Computed values

Within r2SCAN meta-GGA, Fe3IrAl4 (space group Pmmm) is found to have a dNN(Fe–Al) of 2.54 Å and a dNN(Ir–Al) of 2.55 Å.
BaPt5Si12 (space group C2/m, No. 12) was studied in r2SCAN meta-GGA, where its shear modulus equals 71 GPa and its E-modulus equals 183 GPa.
Within r2SCAN+rVV10, CuFe2SnC2O4F12 (space group C2/c) is found to have a volume per atom of 13.4 A^3/atom.
Y2Zn16Ga (space group R3m) was studied in r2SCAN meta-GGA, where its real permittivity ε′ at 633 nm equals 2.7 and its Im(ε) at 633 nm equals 33.
Within r2SCAN meta-GGA, Mg2ZrIr (space group F-43m, No. 216) is found to have a R(450 nm) of 60 %, a R(550 nm) of 55 %, a R(633 nm) of 49 % and a R(650 nm) of 48 %.
TiAgAl (space group P63/mmc, No. 194) was studied in r2SCAN+rVV10, where its volume per atom equals 16.3 A^3/atom.
Within PBEsol+DMFT, Mn4FeAl5 (space group P4/mmm) is found to have a largest long-lived d-shell local moment in the paramagnetic state of 2.220 μ_B and a maximum instantaneous local moment of a d shell of 2.738 μ_B.
ErPdSb (space group F-43m) was studied in vdW-DF2, where its unit-cell edge length a equals 6.753 Å. In the lab, it shows a = 6.472 Å (single crystal, single-crystal X-ray diffraction).
Within r2SCAN meta-GGA, Sr2PdAu3As4 (space group P-4m2, No. 115) is found to have a volume per atom of 21.6 A^3/atom.
GaPO3S (space group P1, No. 1) (T = 600 K) was studied in r2SCAN meta-GGA, where its frequency below which phonons contribute 50% of κL in 100 nm grains equals 62 cm⁻¹.
amorphous Lu0.9Hf0.1O1.55 on GaN was studied in r2SCAN with hybrid band edges (remark: a learned potential made the glass; this method failed a lab check: barrier for electrons), where its conduction band offset (Lu0.9Hf0.1O1.55 minus GaN) equals 1.531 eV.
Within r2SCAN meta-GGA, La2Pt3InSn4 (space group P-4m2) is found to have a ratio of absorption cross-section to particle volume for a small sphere suspended in water at wavelengths of 400 to 700 nm of 15 μm²/μm³ and a ratio of absorption cross-section to particle volume for a small sphere suspended in water at wavelengths of 700 to 1350 nm of 6.9 μm²/μm³.
Within DFT (PBEsol), La2Fe3CoGe4(041) surface (space group C222, No. 21) (spin-unpolarized) is found to have a specific surface energy of 1.63 J m-2.
Within HSE06 hybrid DFT, HgGa4Sb4Se (space group R3m, No. 160) is found to have a theoretical Eg (direct) of 0.55 eV, a theoretical energy gap including spin-orbit interaction of 0.32 eV and a theoretical direct gap Eg,dir with spin-orbit coupling included of 0.32 eV.
Ca3Ni7Pd2 (space group R-3m, No. 166) was studied in r2SCAN with spin–orbit coupling, where its magnetocrystalline anisotropy energy per unit volume equals -0.12 MJ/m³, its magneto-crystalline anisotropy energy E_MCA equals -0.019 meV per magnetic atom and its spin contribution to the magnetization equals 0.18 T.
YFeRuB2 (space group I-4m2, No. 119) was studied in r2SCAN meta-GGA (remark: metallic, and in good metals electrons carry most of the heat), where its Pugh's ratio B/G equals 1.19, its longitudinal speed of sound equals 5.47 km/s, its shear wave velocity equals 3.44 km/s, its average sound velocity equals 3.79 km/s, its θD equals 479 K and its κ_min equals 1.2 W/mK.